CaF2 (space group Fm-3m, no. 225), CB electrons | HSE06+SOC | maximum PF/τ at 300 K: 3.1 ×10¹⁰ W/(m K² s) | maximum PF/τ at 600 K: 8.7 ×10¹⁰ W/(m K² s) | maximum PF/τ at 900 K: 16 ×10¹⁰ W/(m K² s)
tetragonal Sr2NiMoO6(101) slab | r2SCAN (remark: with the H2O split) | adsorption energy of H2O at a cation site: -1.62 eV | cation-site adsorption energy of H2O relative to that of NH3: -0.63 eV
NiPuF6 (space group R-3, no. 148) | r²SCAN+U | computed minimum vertical gap between the valence and conduction bands: 1.55 eV | computed Eg (with SOC): 1.56 eV
Y2CoRhO6 (space group P2_1/c, no. 14) | r²SCAN+U | shear elastic modulus: 93.3 GPa | modulus of elasticity in tension: 245 GPa | negative ratio of transverse to axial strain: 0.31 | D_calc: 6.67 g/cm3 | inverse volume compressibility: 214 GPa | universal elastic anisotropy index: 0.59
amorphous Si57H43 at 1.769 g/cm³ | r²SCAN+rVV10 (remark: a learned potential made the glass) | ion-clamped dielectric constant: 7.63 | static dielectric constant (electronic + ionic): 8.83
Rb3Mn2SnF9 (space group P-3m1) | r²SCAN+U | distance to the convex hull: 61 meV/atom | D_calc: 4.30 g/cm3 | spin-orbit-corrected formation energy per atom: -2.870 eV/atom
BPS4 (space group I222, no. 23), at 300 K | r²SCAN+rVV10 | median mean free path Λ of thermal energy carriers: 27 nm | median group velocity of heat-carrying phonons: 6.9 km s⁻¹ | median τ of heat-carrying phonons: 4.2 ps
RbTmS2 (space group R-3m, no. 166), at 300 K | r²SCAN+rVV10 | lattice component of thermal conductivity (κl): 5.0 W/m·K | lattice thermal conductivity κ_pure of isotopically pure material: 5.1 W/m·K | polycrystalline lattice thermal conductivity (100 nm grain size): 3.6 W/m·K | lattice thermal diffusivity (D_lat): 3.3 mm²/s | isochoric heat capacity per unit volume: 1.50 MJ/(m³ K) | Cv-weighted anharmonic phonon linewidth as % of frequency: 1.5
LaOs2Si2 (space group I4/mmm), on the lattice of TbOs2Si2 | LDA | density of electronic states g(E) within roughly 0.4 eV on either side of the Fermi level: 0.519 states/eV per atom
In4BiTe2 (space group I4_1/amd, no. 141) | r²SCAN+rVV10 | reflectance at 450 nm: 53 % | reflectance at 550 nm: 57 % | reflectance at 633 nm: 56 % | reflectance at 650 nm: 55 %
MoP (space group P-6m2), +2% biaxial strain in the (11-20) plane | HISS (remark: without LO-TO splitting) | ω_max(Γ): 420 1/cm; vs lab value: unstrained MoP (P-6m2): highest zone-centre phonon 409 cm⁻¹ (single crystal, Raman at room temperature)
KLi4Cu3F12 (space group Im-3, no. 204) | r2SCAN | g(EF): 0.76 per eV per atom
Ho6HgS4 (space group Cmcm, no. 63) | r²SCAN+rVV10 | formation energy per atom: -1.83 eV/atom
Pt3CuBe2 (space group P4/mmm, no. 123) | r2SCAN | bare Drude plasma energy: 6.36 eV | lowest-energy plasmon: 22.25 eV | −ε1/ε2 at 633 nm: 0.05 | percentage of solar radiation absorbed by an opaque slab: 37 % | daylight transmittance of a 10 nm film: 21 % | energy width ΔE of the hyperbolic window: 0.00 eV
MgHfPt6 (space group P4/mmm) | r2SCAN | volume-normalized absorption cross section of a small nanosphere in water (400–700 nm): 8.3 μm²/μm³ | volume-normalized absorption cross section of a small nanosphere in water (700–1350 nm): 4.4 μm²/μm³
CaAuIn6 (space group P4/mmm, no. 123) | r2SCAN | g(EF): 0.29 per eV per atom
NaRe2O2Cl6 (space group Immm) | r²SCAN+rVV10 | volume-normalized absorption cross section of a small nanosphere in water (400–700 nm): 25 μm²/μm³ | volume-normalized absorption cross section of a small nanosphere in water (700–1350 nm): 1.7 μm²/μm³
cubic perovskite BaNbO3 | r2SCAN | ħω_ph at 50% of cumulative ρ(77 K): 21 meV
BaVAsO6 (space group P312, no. 149) | PET-MAD-S 1.6 (machine-learned potential) | polycrystalline shear modulus in the Voigt-Reuss-Hill approximation: 43.39 GPa | Hill Young's modulus EH: 115.0 GPa | single-crystal elastic constant C11: 230.1 GPa | single-crystal elastic constant C12: 113.3 GPa | single-crystal elastic constant C13: 58.46 GPa | single-crystal elastic constant C33: 129.2 GPa
Hf2ZrNi2Pd2Sb4 (space group Pm, no. 6) | r2SCAN | elastic constant C46: -2.7 GPa
Na2NiAlF7 (space group Imma) | r²SCAN+U | electron DOS mass mde: 34 m₀ | effective density of states for electrons at T = 300 K: 4.9e+21 cm^-3 | gap to the next-higher conduction band in the same spin channel: 0.05 eV | hole mass: 5.4 m₀ | mh* (DOS): 10 m₀ | Nv at 300 K: 8.3e+20 cm^-3
mullite-type Bi2Al4O9 | derived from a search for surface states (r²SCAN) (remark: may differ on a face or cut of like energy) | semilocal Eg(surface)/Eg(bulk): 100 %
rock-salt SnTe (space group Fm-3m, no. 225) | PBEsol | mean atomic volume: 31.0 A^3/atom; vs lab value: volume 31.11 Å³/atom (diffraction)
NH4MnPO4·H2O (space group Pnma, no. 62) | r²SCAN+U+rVV10 | first-neighbor distance r(H–O): 0.98 Å | first-neighbor distance r(N–H): 1.03 Å | first-neighbor distance r(P–O): 1.52 Å | first-neighbor distance r(Mn–O): 2.11 Å
NH4PdCl3 (space group P-4m2, no. 115) | r2SCAN | distance to the convex hull: 12 meV/atom | atomisation energy per atom: 3.13 eV/atom | D_calc: 3.15 g/cm3
Na3LiU2Se6 (space group C2/m, no. 12) | r²SCAN+rVV10 | computed energy gap for the semiconducting spin direction: 2.82 eV
Im-3m Fe(100) on F-43m HoNiSb(100) | r²SCAN+rVV10 (remark: this method failed a lab check: work of separation) | W_sep: 2.63 J m-2
tetragonal SnO(001) on top of fluorite-type HgF2(100) | r²SCAN+rVV10 with HSE06 band edges | valence band lineup (SnO measured from HgF2): 2.73 eV | conduction band lineup (SnO measured from HgF2): 0.49 eV
CaSc4Pd5, (110)-oriented film, about 9 Å thick (on the ordered crystal's own axes), with Ba for the outermost Ca | HSE06 | density of electronic states g(E) within roughly 0.2 eV on either side of the Fermi level: 0.515 states/eV per atom
K3Sc3ZrTe8 (space group R-3m) | r²SCAN+rVV10 | distance to the convex hull: 8 meV/atom | atomisation energy per atom: 4.15 eV/atom | D_calc: 4.51 g/cm3 | spin-orbit-corrected formation energy per atom: -1.383 eV/atom
PrZr2F11 (space group Ibam, no. 72) | r2SCAN | praseodymium 5d occupation number per atom: 0.9 | barycentre of the filled part of the Pr 5d band referenced to the valence band edge Ev: -2.28 eV | zirconium 4d occupation number per atom: 1.4 | barycentre of the filled part of the Zr 4d band referenced to the valence band edge Ev: -2.82 eV | fluorine 2p occupation number per atom: 5.5 | barycentre of the filled part of the F 2p band referenced to the valence band edge Ev: -1.49 eV
SrLu2Se4 (space group Fd-3m) | WC | computed direct gap Eg,dir: 2.280 eV